Calculated properties

Compound	Symmetry	System	experiment	Functional	Remark	Result
MgVP4O12	C2/c	-	-	r²SCAN+U	-	electron occupation of the 3d subshell per vanadium atom 3.5; VBM-referenced center of mass of the occupied V 3d partial DOS -0.92 eV; electron occupation of the 3p subshell per phosphorus atom 0.9; VBM-referenced center of mass of the occupied P 3p partial DOS -8.32 eV; electron occupation of the 2p subshell per oxygen atom 4.8; VBM-referenced center of mass of the occupied O 2p partial DOS -6.21 eV
ScGe2TaO8	I-4	neutral Ge monovacancy (VGe) (site 2 of 2), simulation box of 24 atoms	-	LDA	-	calculated highest occupied to lowest unoccupied eigenvalue gap 0.000 eV
BaHfV2O8	C2/m	-	-	r2SCAN	-	volume per atom 16.3 Å³ per atom
AcRuTlH6	P3m1	-	-	r2SCAN	-	energy above hull (E_hull) 0.0 meV atom⁻¹; cohesive energy 3.24 eV atom⁻¹; mass density 8.52 g/cc; formation enthalpy with spin-orbit coupling -0.351 eV atom⁻¹
beta-V2O5	P21/m	-	-	PBEsol+DMFT	-	largest screened d-shell local moment in the paramagnetic phase 0.021 μB; maximum short-time (τ = 0) d-shell moment 1.464 μB
CaPtCu4	P-6m2	-	-	r2SCAN	-	DOS at E_F with SOC 0.29 per eV per atom; cohesive energy including spin-orbit coupling 4.11 eV atom⁻¹
SO3 (sulfur(VI) oxide)	Cmcm	-	SO3 (Pna21): volume = 14.34 Å³/atom (diffraction)	r²SCAN+D3(BJ)	-	volume per atom 17.3 Å³ per atom
CaNiAl3	I4mm	-	-	r2SCAN	-	bare Drude plasma energy 5.85 eV; lowest plasmon energy ħω_pl 13.93 eV; plasmonic figure of merit −ε′/ε″ at 633 nm 0.68; fraction of incident sunlight absorbed by an opaque specimen 34 %; visible light transmission (VLT) through a 10 nm film 33 %; width of the photon-energy range with hyperbolic dispersion 0.00 eV
CsTmZnSe3	Cmcm	Tm-on-Cs antisite defect (TmCs)	-	r²SCAN+rVV10 with HSE06 band edges	further charges may be stable; 4f levels left out	(2+/-) CTL above the VBM 2.19 eV; (2+/-) CTL below the CBM 0.88 eV; (-/2-) CTL above the VBM 2.71 eV; (-/2-) CTL below the CBM 0.36 eV
PtS2Cl6	P-1	under 2 GPa pressure	-	HSE06+D3(BJ)	without LO-TO splitting	top zone-centre optical mode 530 cm^-1
MoNi5Pt6	Immm	-	-	r2SCAN	-	mean Bader atomic volume of molybdenum 11.8 Å3; mean Bader atomic volume of nickel 10.1 Å3; mean Bader atomic volume of platinum 16.5 Å3
ordered InGaSn0.5Ge0.5S3	Amm2	-	-	PET-OMat-S (machine-learned potential)	-	minimum optical phonon frequency ω_min at the Γ point (imaginary modes negative) -114.3 cm^-1
ordered BeSe0.5S0.5	P-4m2	electrons	-	HSE06 with spin–orbit coupling	-	maximum power factor divided by relaxation time at room temperature 3.3 ×10¹⁰ W/(m K² s); maximum power factor divided by relaxation time at 600 K 13 ×10¹⁰ W/(m K² s); maximum power factor divided by relaxation time at 900 K 28 ×10¹⁰ W/(m K² s)
YNi2B2	Fddd	-	-	r2SCAN	-	mass density 6.187 g/cc; average nearest-neighbour interatomic distance 2.109 Å; lattice parameter a 5.808 Å; lattice constant b 9.066 Å; lattice parameter c 9.293 Å; mean bond length between the Ni site and its 4 nearest neighbours 1.984 Å
CsGa7	R-3m	-	-	r2SCAN	-	ħω_p 2.55 eV; root mean square (RMS) electron velocity on the Fermi surface 5.30 ×10⁵ m/s; product of electrical resistivity ρ and carrier mean free path λ 49.6 ×10⁻¹⁶ Ω m²; min. plasma freq. 0.96 eV; highest plasma frequency ω_p in any direction 3.04 eV; electrical resistivity times electron mean free path (ρ·λ) for transport along the best axis 35.9 ×10⁻¹⁶ Ω m²
Sr2MgIr4Ga3	P-4m2	-	-	r2SCAN	-	real part of the dielectric function at 633 nm 0.31; ε_2 at 633 nm 22